r2SCAN predicts that FO4SeY (C2/m, #12) has a Cv (T = 50 K) of 26.6 J/(mol K), a Cv (T = 100 K) of 63.7 J/(mol K), a Cv (T = 200 K) of 108.5 J/(mol K), a Cv (T = 298 K) of 130.9 J/(mol K), a Cv (T = 600 K) of 158.9 J/(mol K) and a Cv (T = 1000 K) of 168.7 J/(mol K). r2SCAN predicts that MgCdS2 (P3m1) has a lattice vibrational entropy at 50 K of 16.4 J/(mol K), a lattice vibrational entropy at 100 K of 42.4 J/(mol K), a lattice vibrational entropy at 200 K of 88.8 J/(mol K), a lattice vibrational entropy at 298 K of 123.2 J/(mol K), a lattice vibrational entropy at 600 K of 189.2 J/(mol K) and a lattice vibrational entropy at 1000 K of 239.2 J/(mol K). r2SCAN predicts that AgAu3Ba4 (Pmm2, #25) has a formation energy relative to the convex hull of 3 meV per atom, an E_coh of 3.32 eV atom⁻¹, a DOS at EF of 0.74 per eV per atom, a Sommerfeld constant without mass enhancement of 13.92 mJ/(mol K²), a crystallographic density Dx of 7.56 g/cm^3 and a formation energy with SOC of -0.650 eV atom⁻¹. As measured, CoF2 (tetragonal, P42/mnm) has a standard entropy of 82 J/(mol K) (298 K). harmonic phonons (r²SCAN+U, with PBEsol+U's Born charges) gives fluorite-type cobalt fluoride (CoF2) a frequency of the most unstable phonon mode from r²SCAN+U (negative, or 0 if all modes are stable) of 0 cm^-1, an upper limit of the r²SCAN+U phonon spectrum of 475 cm^-1, an average phonon frequency (r2SCAN+U) of 271 cm^-1, a first phononic bandgap edge ratio f_upper/f_lower from r2SCAN+U (1 when there is no gap) of 1, a zero-point energy (r2SCAN+U) of 50.5 meV per atom and a r2SCAN+U vibrational entropy S_vib at 298 K of 68.4 J/(mol K). r2SCAN gives Ga4Sn (C2/m) a formation energy relative to the convex hull of 107 meV per atom, an E_coh of 2.82 eV atom⁻¹, a DOS at EF of 0.31 per eV per atom, a Sommerfeld constant without mass enhancement of 3.60 mJ/(mol K²), a crystallographic density Dx of 6.21 g/cm^3 and a formation energy with SOC of 0.109 eV atom⁻¹. r2SCAN predicts that Ge2PdRh (Pmn2_1, #31) has a formation energy relative to the convex hull of 9 meV per atom, an E_coh of 4.83 eV atom⁻¹, a DOS at EF of 0.31 per eV per atom, a Sommerfeld constant without mass enhancement of 2.96 mJ/(mol K²) and a crystallographic density Dx of 9.47 g/cm^3. r2SCAN predicts that Ca2Zn3 (Immm, #71) has a formation energy relative to the convex hull of 4 meV per atom, an E_coh of 2.00 eV atom⁻¹, a DOS at EF of 0.55 per eV per atom, a Sommerfeld constant without mass enhancement of 6.45 mJ/(mol K²) and a crystallographic density Dx of 4.10 g/cm^3. PBEsol+DMFT gives CrMo2NbO6 (R3, #146) (lattice fixed to that of VMo2CrO6) a Sommerfeld constant of 12.86 mJ/(mol K²). r2SCAN predicts that Cu2SiSr (P6_3/mmc, #194) has a formation energy relative to the convex hull of 4 meV per atom, an E_coh of 3.88 eV atom⁻¹, a DOS at EF of 0.34 per eV per atom, a Sommerfeld constant without mass enhancement of 3.20 mJ/(mol K²) and a crystallographic density Dx of 5.16 g/cm^3. r²SCAN+rVV10 predicts that F12Ge5 (P2_1/c, #14) has a Cv (T = 50 K) of 102 J/(mol K), a Cv (T = 100 K) of 202 J/(mol K), a Cv (T = 200 K) of 313 J/(mol K), a Cv (T = 298 K) of 362 J/(mol K), a Cv (T = 600 K) of 406 J/(mol K) and a Cv (T = 1000 K) of 416 J/(mol K). r2SCAN gives Cu3Pd2Sr3 (Cmcm, #63) a formation energy relative to the convex hull of 44 meV per atom, an E_coh of 3.46 eV atom⁻¹, a DOS at EF of 0.35 per eV per atom, a Sommerfeld constant without mass enhancement of 6.48 mJ/(mol K²) and a crystallographic density Dx of 5.76 g/cm^3. r²SCAN+rVV10 gives Ba6PdS5 (C2/m, #12) a lattice vibrational entropy at 50 K of 78 J/(mol K), a lattice vibrational entropy at 100 K of 206 J/(mol K), a lattice vibrational entropy at 200 K of 385 J/(mol K), a lattice vibrational entropy at 298 K of 498 J/(mol K), a lattice vibrational entropy at 600 K of 703 J/(mol K) and a lattice vibrational entropy at 1000 K of 856 J/(mol K). r2SCAN gives Fe3Pd4Pt (Pmma, #51) a formation energy relative to the convex hull of 58 meV per atom, an E_coh of 4.66 eV atom⁻¹, a DOS at EF of 0.43 per eV per atom, a Sommerfeld constant without mass enhancement of 8.08 mJ/(mol K²), a crystallographic density Dx of 11.58 g/cm^3 and a formation energy with SOC of -0.142 eV atom⁻¹. r2SCAN gives Au14GaPd (Amm2, #38) a formation energy relative to the convex hull of 35 meV per atom, an E_coh of 3.48 eV atom⁻¹, a DOS at EF of 0.31 per eV per atom, a Sommerfeld constant without mass enhancement of 11.5 mJ/(mol K²), a crystallographic density Dx of 17.65 g/cm^3 and a formation energy with SOC of -0.049 eV atom⁻¹. PBEsol+DMFT predicts that AgHfTi (P4/nmm, #129) has a Sommerfeld constant of 5.280 mJ/(mol K²). r2SCAN gives AlBMg2O5 (Pbam, #55) a lattice vibrational entropy at 50 K of 0.9 J/(mol K), a lattice vibrational entropy at 100 K of 11.7 J/(mol K), a lattice vibrational entropy at 200 K of 54.9 J/(mol K), a lattice vibrational entropy at 298 K of 102.6 J/(mol K), a lattice vibrational entropy at 600 K of 222.3 J/(mol K) and a lattice vibrational entropy at 1000 K of 326.7 J/(mol K). r2SCAN predicts that VZn3 (P4/mmm, #123) has a formation energy relative to the convex hull of 0.0 meV per atom, an E_coh of 2.38 eV atom⁻¹, a DOS at EF of 0.40 per eV per atom, a Sommerfeld constant without mass enhancement of 3.76 mJ/(mol K²) and a crystallographic density Dx of 7.38 g/cm^3. r²SCAN+rVV10 predicts that a-Zr12.6Hf12.3La10.2O65 (remark: a learned potential made the glass) has a phonon entropy Sph (T = 300 K) of 2.60 k_B per atom and an energy of zero-point motion of 62.3 meV per atom. PBEsol+DMFT predicts that C2Hf3NbSi2 (P3m1, #156) (+1.5% [1-100] uniaxial strain) has a Sommerfeld constant of 10.440 mJ/(mol K²). Experimentally, CaVO3 (Pnma) has a Sommerfeld coefficient of 9.25 mJ/(mol K²) (below 20 K, by heat-pulse calorimetry, on a polycrystal). PBEsol+DMFT gives cubic CaVO3 (Pm-3m) a Sommerfeld constant of 7.030 mJ/(mol K²). PBEsol+DMFT predicts that Fe3Ir (P6_3/mmc, #194) (+3% biaxial strain in (0001), no Poisson relaxation) has a Sommerfeld constant of 20.708 mJ/(mol K²). r2SCAN predicts that BaPt2Si2 (Fddd, #70) has a formation energy relative to the convex hull of 81 meV per atom, an E_coh of 5.50 eV atom⁻¹, a DOS at EF of 0.49 per eV per atom, a Sommerfeld constant without mass enhancement of 5.80 mJ/(mol K²), a crystallographic density Dx of 8.85 g/cm^3 and a formation energy with SOC of -0.939 eV atom⁻¹. r2SCAN gives Al8Cr4Th (I4/mmm, #139) a formation energy relative to the convex hull of 6 meV per atom, an E_coh of 4.02 eV atom⁻¹, a DOS at EF of 0.36 per eV per atom, a Sommerfeld constant without mass enhancement of 10.9 mJ/(mol K²), a crystallographic density Dx of 5.08 g/cm^3 and a formation energy with SOC of -0.284 eV atom⁻¹. r2SCAN gives double perovskite barium indium tantalate (Ba2InTaO6) a Cv (T = 50 K) of 48 J/(mol K), a Cv (T = 100 K) of 110 J/(mol K), a Cv (T = 200 K) of 175 J/(mol K), a Cv (T = 298 K) of 206 J/(mol K), a Cv (T = 600 K) of 236 J/(mol K) and a Cv (T = 1000 K) of 244 J/(mol K). r2SCAN gives Al5CoMn4 (P4/mmm, #123) a formation energy relative to the convex hull of 9 meV per atom, an E_coh of 3.92 eV atom⁻¹, a DOS at EF of 0.36 per eV per atom, a Sommerfeld constant without mass enhancement of 8.5 mJ/(mol K²) and a crystallographic density Dx of 5.14 g/cm^3. r²SCAN+rVV10 predicts that BiSe2Sn4Te (P2/m, #10) has a formation energy relative to the convex hull of 95 meV per atom, an E_coh of 3.25 eV atom⁻¹, a DOS at EF of 0.45 per eV per atom, a Sommerfeld constant without mass enhancement of 8.48 mJ/(mol K²), a crystallographic density Dx of 7.00 g/cm^3 and a formation energy with SOC of -0.206 eV atom⁻¹. r2SCAN predicts that Ba3CuAu3 (Imm2) has a formation energy relative to the convex hull of 48 meV per atom, an E_coh of 3.52 eV atom⁻¹, a DOS at EF of 0.65 per eV per atom, a Sommerfeld constant without mass enhancement of 10.78 mJ/(mol K²), a crystallographic density Dx of 8.17 g/cm^3 and a formation energy with SOC of -0.624 eV atom⁻¹. r²SCAN+rVV10 predicts that Ca3S7Sn2 (P6_3, #173) has a Cv (T = 50 K) of 71 J/(mol K), a Cv (T = 100 K) of 163 J/(mol K), a Cv (T = 200 K) of 247 J/(mol K), a Cv (T = 298 K) of 274 J/(mol K), a Cv (T = 600 K) of 293 J/(mol K) and a Cv (T = 1000 K) of 296 J/(mol K). r2SCAN gives Ni2PtV (I4/mmm, #139) a formation energy relative to the convex hull of 41 meV per atom, an E_coh of 5.25 eV atom⁻¹, a DOS at EF of 0.66 per eV per atom, a Sommerfeld constant without mass enhancement of 6.20 mJ/(mol K²), a crystallographic density Dx of 12.32 g/cm^3 and a formation energy with SOC of -0.339 eV atom⁻¹. r2SCAN predicts that Pd3Y7 (P6_3mc, #186) has a formation energy relative to the convex hull of 6 meV per atom, an E_coh of 4.68 eV atom⁻¹, a DOS at EF of 1.10 per eV per atom, a Sommerfeld constant without mass enhancement of 25.9 mJ/(mol K²) and a crystallographic density Dx of 5.76 g/cm^3. r²SCAN+rVV10 gives a-Al20.6Hf16.2O63.2 (remark: a learned potential made the glass) a phonon entropy Sph (T = 300 K) of 1.98 k_B per atom and an energy of zero-point motion of 79.9 meV per atom. r2SCAN predicts that Ni8Ta (I4/mmm, #139) has a formation energy relative to the convex hull of 24 meV per atom, an E_coh of 5.15 eV atom⁻¹, a DOS at EF of 1.07 per eV per atom, a Sommerfeld constant without mass enhancement of 22.77 mJ/(mol K²), a crystallographic density Dx of 10.76 g/cm^3 and a formation energy with SOC of -0.130 eV atom⁻¹.